Simulation summary

| formula | symmetry | system | method | remark | result | measured |
|---|---|---|---|---|---|---|
| trigonal ZnCdSe2 | P3m1 | - | HSE06@PBE | - | calculated E_g (direct) 1.549 eV | ZnCdSe2 (alloy, F-43m): band gap = 2.1 eV (experimental value quoted from Adachi's 2009 compilation) |
| HP2-silicon(IV) sulfide | - | - | r²SCAN | - | calculated E_g (direct) 3.197 eV | - |
| Cd6S5Se | P31m | - | HSE12 | - | calculated E_g (direct) 2.421 eV | - |
| triclinic C6H6N4O2 | P-1 | - | HSE06+D3(BJ) | - | calculated E_g (direct) 3.991 eV | - |
| rhombohedral GaAl6P4As3 | R3m | ε_biax = -1.6% in the (0001) plane | SCAN+rVV10 | - | calculated E_g (direct) 2.152 eV | - |
| tetragonal Cu2LuLaO2S2 | P4mm | - | r²SCAN | - | calculated E_g (direct) 1.702 eV | - |
| Mg2V2O7 | P-1 | -1.5% biaxial strain in the (001) plane | HSE06 | - | calculated E_g (direct) 4.693 eV; E_strained − E_unstrained 2.438 meV/atom; avg. in-plane stress (+ = tension) -2.456 GPa | - |
| rhombohedral InYCO | R-3m | - | B1WC | - | calculated E_g (direct) 1.292 eV | - |
| trigonal Al3InSb4 | P3m1 | - | PBEsol | - | calculated E_g (direct) 0.564 eV | - |
| LiScS2 | P-3m1 | - | LC-ωPBE | - | calculated E_g (direct) 8.619 eV | - |
| orthorhombic AuRb2Cl | Cmcm | +1.2% [010] uniaxial strain | HSE06 | - | calculated E_g (direct) 0.736 eV; E_strained − E_unstrained 0.347 meV/atom; applied uniaxial stress (σ > 0 for tension) 0.236 GPa | - |
| orthorhombic sulphur (S) | Cmcm | at 3 GPa | HSE06+D3 | - | calculated E_g (direct) 1.646 eV | - |
| α-beryllium sulphate | - | - | PBE0@PBE | - | calculated E_g (direct) 10.00 eV | - |
| monoclinic C10H4N2S2 | P2_1/c | ε_biax = +2% in the (010) plane | HSE06+D3(BJ) | - | calculated E_g (direct) 2.772 eV; m_h* (harmonic average over directions) 2.683 m₀; E_strained − E_unstrained 0.471 meV/atom; avg. in-plane stress (+ = tension) 0.289 GPa | - |
| tetragonal AlBP2 | P-4m2 | -1.5% [110] uniaxial strain | LDA (VWN) | - | calculated E_g (direct) 0.618 eV | - |
| Sr6As3P | Cm | - | r2SCAN0 | - | calculated E_g (direct) 2.349 eV | - |
| Al5Ga3P4As4 | Cm | - | CAM-B3LYP | - | calculated E_g (direct) 3.599 eV | - |
| tetragonal ZnBeGe2As4 | I-4 | +1% axial strain along [110] at fixed cross-section | HSE06 | - | calculated E_g (direct) 1.494 eV; E_strained − E_unstrained 0.957 meV/atom; applied uniaxial stress (σ > 0 for tension) 1.431 GPa | - |
| tetragonal AlGaBeTe4 | I-4 | under biaxial strain of +1.6% in the (001) plane, other dimensions fixed | GW (G₀W₀@PBEsol) | - | calculated E_g (direct) 2.510 eV | - |
| cubic Zn4OTe3 | P-43m | ε_biax = +3% in the (001) plane | HSE06 | doubtful | calculated E_g (direct) 0.378 eV | - |
| rhombohedral Zn2CdMgO4 | R3m | +2% [0001] uniaxial strain | HSE06 | - | calculated E_g (direct) 1.889 eV | - |
| tetragonal RuBa2N2 | I4/mmm | - | r2SCANh | - | calculated E_g (direct) 0.485 eV | - |
| monoclinic Ge2TiCl8 | C2/m | - | r2SCAN+rVV10 | - | calculated E_g (direct) 1.570 eV | - |
| monoclinic ScAs3Se4Te2 | Cm | in the unit cell of ScSb3Se4Te2 | mTASK | - | calculated E_g (direct) 0.999 eV | - |